Benchmark for cubic Y2O3

Static dielectric constant: calculated: r2SCANh 12.3; DFT (r2SCAN) 12.8 | measured: 15 (approximate value)
Formation energy: calculated: vdW-DF3-opt2 -3.813 eV/atom; PBE+D3 -3.658 eV/atom; DFT (r2SCAN) -3.871 eV/atom; MS2 -3.678 eV/atom; rVV10 -3.796 eV/atom; DFT-PBE -3.582 eV/atom; revTPSS -3.621 eV/atom; hybrid DFT (HSE06) -3.72 eV/atom; PBE0 -3.737 eV/atom; HSEsol -3.81 eV/atom; SCAN -3.907 eV/atom; DFT-PBEsol -3.656 eV/atom; DFT (LDA) -3.932 eV/atom; HSE06+D3 -3.817 eV/atom | measured: -1906 kJ/mol, or -3.951 eV/atom (formation enthalpy, 298 K); -1905 kJ/mol, or -3.949 eV/atom (formation enthalpy, C-type)
Grüneisen parameter at 300 K: calculated: r2SCAN, quasi-harmonic to first order 1.27; DFT (r2SCAN) 1.28 | measured: 1.09 (bcc, high-temperature limit, thermal expansion data); 1.164 (cubic, polycrystal, 298 K, resonance)
C12: calculated: DFT-PBEsol 113 GPa; PBE0 111 GPa; HSEsol 119 GPa; RPBE 93.1 GPa; B3LYP 104 GPa; r2SCAN+D3 115 GPa; vdW-DF3-opt2 111 GPa; hybrid DFT (HSE06) 111 GPa; DFT (LDA) 123 GPa; vdW-DF-cx 113 GPa; rVV10 106 GPa; DFT-PBE 102 GPa; BLYP 95.8 GPa; DFT (r2SCAN) 112 GPa | measured: 101 GPa (cubic, single crystal, 298 K); 112.4 GPa (single crystal, 295 K, Brillouin spectroscopy); 112 GPa (cubic)
C44: calculated: MACE-MPA-0 (machine-learned potential) 68.34 GPa; DFT (LDA) 76.5 GPa; revTPSS 70.7 GPa; LAK 74.3 GPa; B3LYP 75 GPa; vdW-DF-cx 78.3 GPa; DFT-PBE 69.89 GPa; r2SCAN0 79.2 GPa; DFT-PBEsol 72.9 GPa; DFT (r2SCAN) 74.6 GPa; hybrid DFT (HSE06) 76.4 GPa; rVV10 73.4 GPa; optB86b-vdW 75.4 GPa; PBE0 76.4 GPa | measured: 74.6 GPa (single crystal, 295 K, Brillouin spectroscopy); 67 GPa (cubic, single crystal, 298 K)
Density: calculated: r2SCAN+rVV10 5.06 g/cm³; r2SCAN+U+rVV10 5.06 g/cm³; r2SCANh 5.05 g/cm³; DFT-PBE 4.955 g/cm³; DFT-PBEsol 5.121 g/cm³; hybrid DFT (HSE06) 5.05 g/cm³; r2SCAN0 5.08 g/cm³; DFT (r2SCAN) 5.02 g/cm³; r2SCAN+U 5.02 g/cm³ | measured: 5.03 g/cm³ (cubic, theoretical density)
Cohesive energy: calculated: DFT (r2SCAN) 7.22 eV/atom; r2SCAN+rVV10 7.37 eV/atom; diffusion Monte Carlo on cohesion (with LDA's fixed nodes) 7.3 eV/atom | measured: 7.21 eV per atom (with the zero-point motion left in, extrapolated to 0 K, from enthalpies of formation and atomisation); 6.92 eV per atom; 7.27 eV per atom (cubic, atomization enthalpy at 298 K, thermochemical cycle); 7.257 eV per atom (heats of formation)
Longitudinal speed of sound: calculated: rVV10 6.77 km/s; vdW-DF2 6.64 km/s; DFT (LDA) 6.89 km/s; BEEF-vdW 6.62 km/s; r2SCAN+D4 6.88 km/s; SCAN 6.89 km/s; r2SCAN, from the elastic constants 6.87 km/s; DFT-PBE 6.686 km/s; DFT (r2SCAN) 6.87 km/s; LAK 6.9 km/s; r2SCAN+D3(BJ) 6.888 km/s; DFT-PBEsol 6.77 km/s; r2SCAN+D3 6.89 km/s; RPBE 6.58 km/s | measured: 6.931 km/s (polycrystal, 99.7% dense, ultrasonic)
Heat capacity at 300 K: calculated: r2SCAN, quasi-harmonic to first order, at constant pressure, with the electrons' part, if any 102 J/(K mol Y2O3); DFT (r2SCAN) 102 J/(K mol Y2O3) | measured: 102 J/(mol K) (heat capacity, 298.15 K, evaluated compilation); 103.1 J/(mol K) (heat capacity)
Lattice constant a: calculated: DFT (LDA) 10.46 Å; BEEF-vdW 10.7 Å; MS2 10.59 Å; r2SCANh 10.59 Å; r2SCAN+rVV10 10.58 Å; vdW-DF-cx 10.57 Å; revPBE 10.72 Å; r2SCAN+D4 10.59 Å; DFT-PBE 10.66 Å; DFT (r2SCAN) 10.61 Å; hybrid DFT (HSE06) 10.59 Å; PBE0 10.59 Å; BLYP 10.76 Å; DFT-PBEsol 10.54 Å | measured: 10.61 Å (cubic bixbyite, ceramic, 300 K, XRD); 10.6 Å; 10.604 Å (bixbyite)